DFT results

Formula	Space group	Case	Functional	Calculated energy band gap [eV]	measured
orthorhombic ZrNb$_{3}$C$_{4}$	Pmmm, no. 47	-	PBEsol	0.00	-
MnSbSe2I	C2/m	-	r2SCAN+rVV10	1.24	-
orthorhombic OsSb$_{2}$	Pnnm, no. 58	-	GLLB-SC	0.47	band gap = 0.2 eV
β-Li$_{3}$Sb	-	sheared by +3.6% between the [001] and [110] axes	r2SCAN	1.04	unstrained Li3Sb (β, Fm-3m): band gap = 1.25 eV
orthorhombic GaAlCl$_{4}$	Pnna, no. 52	-	HSE06	5.25	-
LiAgTaNbO6	R3	-	PBE	2.29	-
HfPtSi	Pnma	-	LDA (VWN)	0.00	-
beta-Sn3N4	P63/m	(0001) surface, 3.5 Å film	HSE06	2.18	bulk Sn3N4 (γ, spinel, Fd-3m): band gap = 1.55 eV
wurtzite ZnS	-	(0001) in-plane biaxial strain of +0.8%	PBE	2.05	unstrained ZnS (2H, P63mc): band gap = 3.91 eV (2 K, gap at Gamma)
orthorhombic RbTaSe$_{3}$	Cmc2$_{1}$, no. 36	-	HSE06	0.19	-
rhombohedral LaYAl$_{2}$O$_{6}$	R32, no. 155	-	PBE0@PBE	7.38	-
zinc-blende BN	-	(001) plane strained biaxially by +3%, remaining dimensions unchanged	HSE06@PBE	5.27	unstrained BN (cubic, F-43m): band gap = 6.0 eV
monoclinic KMgPO$_{4}$	P2$_{1}$/c, no. 14	-	an optimally tuned hybrid	8.90	-
BeSnS2	P-4m2	-	r2SCAN	0.00	-
KTaO3	Pm-3m	-3.6% biaxial strain in the (001) plane, other dimensions held	HSE06@PBE	4.05	unstrained KTaO3 (perovskite, Pm-3m): band gap = 3.5 eV (approximate)
BaGa2GeSe6	P1	-	HSE06	2.78	BaGa2GeSe6 (trigonal, R3): band gap = 2.22 eV
2H-barium nickel trioxide	No. 194	-	r2SCAN+U	1.95	-
LiInSn5	I-4m2	-	r2SCAN	0.00	-
Np2Se3S	Pmma	-	r2SCAN+rVV10	0.00	-
CaMg2Bi2	P-3m1	-4.5% uniaxial strain along [11-20]	PBEsol	0.38	-
Sb2S3	Cm	-	r2SCAN	1.15	Sb2S3 (antimonite, Pnma): band gap = 1.7 eV
monoclinic Ca(SCN)$_{2}$	P2$_{1}$/c, no. 14	-	r2SCAN	3.87	-
monoclinic Bi$_{2}$AlS$_{4}$Cl	C2/m, no. 12	-	HSE06+D3	2.42	-
rhombohedral RbYS$_{2}$	R$\bar{3}$m, no. 166	(0001) in-plane biaxial strain of +0.8%	HSE06@PBE	3.39	RbYS2 (R-3m): band gap = 4.04 eV (doped, band edge in photoluminescence excitation)
tetragonal Cs$_{2}$HgF$_{4}$	I4/mmm, no. 139	-	r2SCAN	2.59	-
hexagonal HfWN$_{2}$	P$\bar{6}$m2, no. 187	sheared by +6.75% between the [0001] and [11$\bar{2}$0] axes	PBE	0.00	-
SiGe3C4	P-43m	-	r2SCAN	2.05	-
fcc Cu	-	under an applied pressure of 4.5 GPa	PBEsol	0.00	Cu (Fm-3m) at ambient pressure: band gap = 0 eV (a metal, no gap)
sulvanite-type Cu$_{3}$TaSe$_{4}$	P$\bar{4}$3m, no. 215	-	r2SCAN	1.78	band gap = 2.43 eV (powder, optical absorption)
trigonal Hf$_{2}$TaC$_{3}$	P$\bar{3}$m1, no. 164	-	PBEsol	0.00	-
trigonal AlBP$_{2}$	P3m1, no. 156	(11$\bar{2}$0) in-plane biaxial strain of -0.5%	r2SCAN	0.56	-
MoTe$_{2}$	-	2D slab, both in-plane lattice constants changed by +6%	LDA	0.00	-